First-principles data

Task: estimate the r2SCAN+rVV10 with HSE06 band edges result for the point defect Cl_F in C₃₂H₂₈F₆N₈O₄Zn in P-1, No. 2 (Wyckoff 2i, x = 0.5, y = 1.0, z = 0.66, at equilibrium with the decomposition phases).
Answer: E_form at the VBM (q = -1) 4.90 eV and E_form at the VBM (q = -2) 9.73 eV

Q: What does r2SCAN+rVV10 give for YScBiTe in R3m, No. 160?
A: The density of states at the Fermi energy is 0.37 per eV per atom.

Task: estimate the r2SCAN result for Cu₄ZrSe₄ in I-42m, No. 121 (remark: signs depend on the cell's orientation).
Answer: 63 component of the linear electro-optic tensor r 2.76 pm/V and 41 component of the linear electro-optic tensor r 2.54 pm/V

Q: What does r2SCAN give for Ba₄GaSi₃ in Pmm2, No. 25?
A: The mean net atomic charge of Ba from Bader analysis is 1.12 e, the mean net atomic charge of Ga from Bader analysis is -0.89 e and the mean net atomic charge of Si from Bader analysis is -1.20 e.

Task: estimate the HSE06 result for the Vac_Al–Hᵢ complex in theta-aluminum(III) oxide (remark: v_Al(-3) may not be converged).
Answer: binding energy of the complex (energy cost of separating the pair) for (Vac_Al-Hᵢ)⁻² formed from Vac_Al⁻³ + Hᵢ⁺¹ 3.14 eV

Task: estimate the r2SCAN on a learned potential's paths result for Sc vacancy (Vac_Sc) diffusion in Sc₃MgRu₂ in P4/mmm, No. 123 (path: the easiest).
Answer: diffusion barrier 0.80 eV

Q: What does r2SCAN give for IrZnGa₄ in I4/mcm, No. 140?
A: The unscreened Drude ħω_p is 4.72 eV, the position of the lowest plasmon resonance is 14.91 eV, the plasmonic FOM (−Re ε/Im ε) at 633 nm is 0.25, the solar absorptance αs (opaque) is 39 %, the fraction of daylight transmitted by a 10-nm-thick film is 33 % and the width of the hyperbolic frequency range is 0.00 eV.

Q: What does MACE-MPA-0+D3(BJ) (machine-learned potential) give for carbon dioxide-III in Cmce, No. 64?
A: The mean atomic volume is 16.8 Å3/atom.
In the lab, CO2 (Pa-3) shows a volume of 14.82 Å³/atom (150 K, diffraction).